Within r²SCAN, LaAgAsO in P4/nmm is found to have a heat of formation of -1.83 eV atom⁻¹.
Within r2SCAN+U, Cd3Fe9O16 in Cc (remark: the magnetic order is undecided) is found to have a net magnetic moment μ of 0.00 μB/atom.
C3H12AlN in R3m (at 3 GPa) was studied in rVV10, where its theoretical E_gap equals 5.30 eV.
Within HSE06, tetragonal strontium titanate in I4/mcm (sheared by +1.2% between the [110] and [001] axes) is found to have a wavenumber of the lowest-lying optical phonon at the Brillouin zone centre (negative if imaginary) of -109.4 cm-1.
The random-alloy phase of HgTe0.619Se0.381 in P3_221 was studied in r2SCAN+rVV10, where its atomic volume equals 29.2 Å³/atom.
Within RS-DDH, Ba2Sr2P2O in I4/mmm ((001) plane strained biaxially by +2%, remaining dimensions unchanged) is found to have a theoretical direct gap Eg,dir of 1.486 eV.
ZrPdAuAl in P6_3mc was studied in r²SCAN, where its average Zr Bader charge equals 1.79 e, its average Pd Bader charge equals -1.57 e, its average Au Bader charge equals -1.88 e and its average Al Bader charge equals 1.66 e.
Co4Pd3Cu in Immm was studied in PBEsol+DMFT, where its largest screened d-shell local moment in the paramagnetic phase equals 1.686 μB and its largest instantaneous d-electron local moment equals 1.907 μB.
Fm-3m VN(100) on Fm-3m PbS(100) was studied in r2SCAN+rVV10 with HSE06 band edges (remark: this method failed a lab check: a barrier's change between two metals on one substrate), where its p-type Schottky barrier height equals 1.06 eV.
Within OFR2, Mg5ZnTe2SSe3 in P1 is found to have an electron band mass of 0.20 m₀.
Conduction-band electrons in beta-potassium silanide was studied in r2SCAN + spin-orbit coupling, where its peak τ-scaled power factor σS²/τ at 300 K equals 14 ×10¹⁰ W/(m K² s), its peak τ-scaled power factor σS²/τ at 600 K equals 35 ×10¹⁰ W/(m K² s) and its peak τ-scaled power factor σS²/τ at 900 K equals 55 ×10¹⁰ W/(m K² s).
orthorhombic potassium thiocyanate was studied in r²SCAN, where its bulk modulus K equals 19 GPa.
Within r²SCAN, Ca2Pt7Si12 in P-3 is found to have an absorption cross section per unit volume of a small sphere in water from 400 to 700 nm of 13 μm²/μm³ and an absorption cross section per unit volume of a small sphere in water from 700 to 1350 nm of 5.8 μm²/μm³.
RbBa(CO3)F in P-6m2 was studied in HSE06, where its theoretical Eg (direct) equals 5.72 eV and its theoretical Eg (with SOC) equals 5.72 eV.
Measurements on LuN (Fm-3m) find a volume of 13.53 Å³/atom (diffraction). lutetium nitride in Fm-3m was studied in vdW-DF2, where its atomic volume equals 14.3 Å³/atom.
AgBiOS in P4/nmm was studied in HSE06 + spin-orbit coupling, where its undoped Seebeck coefficient at 600 K equals -309 μV K⁻¹ and its undoped Seebeck coefficient at 900 K equals -236 μV K⁻¹.
Within r²SCAN, the (001) surface of HoNi2Ge2 in I4/mmm (ending in Ge over 2 Ni) is found to have a workfunction of 4.56 eV.
LaScCu2Si2 in P-3m1 was studied in r²SCAN, where its color coordinate L* equals 75, its a* (CIELAB colour) equals -4, its b* coordinate in CIELAB colour space equals 7 and its C* equals 8.
Sr3Pd2O5 in Immm was studied in r²SCAN, where its density ρ equals 6.28 g cm⁻³, its E_compound − E_competing phases equals 30 meV/atom and its cohesive energy (E_coh) equals 4.87 eV atom⁻¹.
a NaH(100)/InSe(0001) (P6_3/mmc) stack was studied in r2SCAN+rVV10 with HSE06 band edges, where its VBM of NaH relative to InSe equals 0.494 eV and its CBM of NaH relative to InSe equals 4.27 eV.
Ca2CdO3 in I4/mmm was studied in r2SCAN+rVV10, where its shear modulus equals 75 GPa and its elastic modulus equals 188 GPa.
CsRbCaFeH6 in P3m1 was studied in rSCAN, where its theoretical E_gap equals 0.67 eV.
Within r²SCAN, SrCuGa2Si in Imm2 (remark: metallic, and in good metals electrons carry most of the heat) is found to have a bulk/shear modulus ratio of 1.51, a longitudinal wave velocity of 4.94 km/s, a transverse sound velocity of 2.93 km/s, a vm of 3.24 km/s, a θD of 363 K and a minimum lattice thermal conductivity of 0.85 W/(m K).
Fm-3m Al(100) on P4/nbm BaAl2Te4(100) was studied in r2SCAN+rVV10 with HSE06 band edges (remark: this method failed a lab check: a barrier's change between two metals on one substrate), where its n-type Schottky barrier height equals 0.315 eV and its p-type Schottky barrier height equals 1.70 eV.